At the HSE06 level, Cl3I3LuY (C2) shows a calculated VBM–CBM gap of 4.2 eV.
According to LDA+SOC, Al2CuIr (P4/mmm) has a density of states within about 0.2 eV of the Fermi energy of 0.275 states/eV per atom.
Experimentally, FeSi (P213) has a density of 6.17 g/cm³. At the r2SCAN level, FeSi (Pm-3m) shows a theoretical density of 6.88 g/cm³ and an E_hull (compound itself excluded from the hull) of 7 meV per atom.
At the r2SCAN level, B2Ge3O6 (R-3c) shows a r2SCAN electronic dielectric constant of 4.01.
Measurements on O4SiSr2 (phase not stated) find a formation enthalpy of -2302.9 kJ/mol (298 K). According to r2SCAN, O4SiSr2 (P-3m1) has a ΔH_f of -3.2 eV/atom.
At the PBE+D3(BJ) level, an isolated sheet of MoS6TaW (Cm) (thickness of 2 layers) shows a cleavage energy of 0.6 J m⁻².
According to PBEsol+DMFT at 600 K with a fixed double counting, paramagnetic, CoSe (P-3m1) (double counting: fixed, kelvin: 600) has a ratio of the DMFT effective mass to the band mass of 2.2, an electronic specific heat coefficient γ per formula unit from dynamical mean-field theory of 10.4 mJ/(mol K²), a largest dynamically screened local magnetic moment along a single axis in the paramagnetic phase (DMFT) of 0.7 μB and a largest DMFT instantaneous on-site magnetic moment (z component) of 1.70 μB.
At the r2SCAN level, LuO8P2Rb3 (P-3m1) shows a mean atomic volume of 16 Å³ per atom.
At the r2SCAN+rVV10 level, CsInSnTe4 (I-4) shows a theoretical density of 5.08 g/cm³ and a cohesion energy of 3.00 eV/atom.
According to SCAN, ordered Mg0.25Zn0.75O (Pm-3m) has a formation energy referenced to the Fm-3m phases of MgO and ZnO of -4.341 meV per atom.
According to rev-vdW-DF2, an isolated sheet of Cr2O5 (Pmmn) (1L) (remark: doubtful) has a cleavage energy of 0.3 J m⁻².
According to r2SCAN, AgC3CuKN3 (Cm) has a ΔH_f of 0.1 eV/atom.
According to rVV10, 2H-MoTe2 ((0001)-plane biaxial strain: +2%) has a lowest q = 0 optical phonon frequency ν_opt (minus sign if imaginary) of 22.77 cm^-1.
In experiments on SZn (P63mc), the shear modulus is 33.3 GPa (single crystal) and the Young's modulus is 87.3 GPa (single crystal). At the r2SCAN level, hexagonal SZn shows a G of 35 GPa and a Young's modulus of 92 GPa.
At the PBE+D3 level, ordered GaSe0.75S0.25 (P3m1) shows a ΔH_f of -0.6 eV/atom.
At the r2SCAN level, CaSc4P4 (I4/mmm) shows a maximum local magnetic moment of 0.05 μB, a net magnetization of 0.03 T and an absolute spin polarisation at the Fermi level of 53 %.